DFT results

ThOI in R-3m | r2SCAN+rVV10 | calculated smallest direct gap including spin–orbit coupling (SOC) 0.90 eV
BiInSe2 in R3m | r2SCAN+rVV10 | calculated smallest direct gap including spin–orbit coupling (SOC) 0.21 eV
Cs2LiAlBi2 in Ibam | r2SCAN+rVV10 | calculated smallest direct gap including spin–orbit coupling (SOC) 0.68 eV
Rb5TaTl2As4 in Pnma | r2SCAN+rVV10 | calculated smallest direct gap including spin–orbit coupling (SOC) 1.74 eV
Sr3Ca3SnS8 in R-3m | r2SCAN+rVV10 | calculated smallest direct gap including spin–orbit coupling (SOC) 1.41 eV
NbVCo2Sn2 in Pm | r2SCAN | calculated smallest direct gap including spin–orbit coupling (SOC) 0.94 eV
Rb5AuSb2 in R-3m | r2SCAN+rVV10 | calculated smallest direct gap including spin–orbit coupling (SOC) 1.34 eV
SrHfO3 in P4/mbm | r2SCAN | calculated smallest direct gap including spin–orbit coupling (SOC) 4.27 eV [lab value: SrHfO3 (Pnma): band gap = 6.1 eV (film, spectroscopic ellipsometry)]
KTlPbSe2 in C2/m | r2SCAN+rVV10 | calculated smallest direct gap including spin–orbit coupling (SOC) 1.00 eV
TlLaP2Se6 in P21/c | r2SCAN+rVV10 | calculated smallest direct gap including spin–orbit coupling (SOC) 2.16 eV
MgSnO3 in Pnma | r2SCAN | calculated smallest direct gap including spin–orbit coupling (SOC) 3.06 eV
C12H11Cl2HgNOS in P-1 | r2SCAN+rVV10 | calculated smallest direct gap including spin–orbit coupling (SOC) 2.85 eV
IrSi3As2 in P1 | r2SCAN | calculated smallest direct gap including spin–orbit coupling (SOC) 0.88 eV
YbCl2 in Pbca | r2SCAN | calculated smallest direct gap including spin–orbit coupling (SOC) 0.81 eV
P4S3I2 in I-42d | r2SCAN+rVV10 | calculated smallest direct gap including spin–orbit coupling (SOC) 2.14 eV
TlAgScCl5 in C2/c | r2SCAN+rVV10 | calculated smallest direct gap including spin–orbit coupling (SOC) 3.09 eV
K3AcBr6 in P21/c | r2SCAN+rVV10 | calculated smallest direct gap including spin–orbit coupling (SOC) 5.03 eV
Ba4PbBr10 in Immm | r2SCAN+rVV10 | calculated smallest direct gap including spin–orbit coupling (SOC) 3.26 eV
Cs2PbGeO4 in Pmmn | r2SCAN | calculated smallest direct gap including spin–orbit coupling (SOC) 3.36 eV
YInSn2Cl8 in P-1 | r2SCAN+rVV10 | calculated smallest direct gap including spin–orbit coupling (SOC) 3.12 eV
CsTlGeO4 in P21/m | r2SCAN | calculated smallest direct gap including spin–orbit coupling (SOC) 1.80 eV
Ac2CdCl8 in C2/m | r2SCAN+rVV10 | calculated smallest direct gap including spin–orbit coupling (SOC) 4.32 eV
C13H15IO4 in P1 | r2SCAN+rVV10 | calculated smallest direct gap including spin–orbit coupling (SOC) 3.87 eV
K2TaH7 in C2/c | r2SCAN | calculated smallest direct gap including spin–orbit coupling (SOC) 3.00 eV